Simulation summary

Calculations on SrGa$_2$Te$_4$ (I-4, tetragonal) with hybrid DFT (HSE06) yield a V/N of 35.3 Å³ per atom. In the lab, SrGa2Te4 (Cccm) shows a volume of 32.54 Å³/atom (diffraction).
Calculations on Cs₃Y₂USe₆ (C2/m, #12) with r²SCAN+rVV10 yield a V/N of 32.8 Å³ per atom.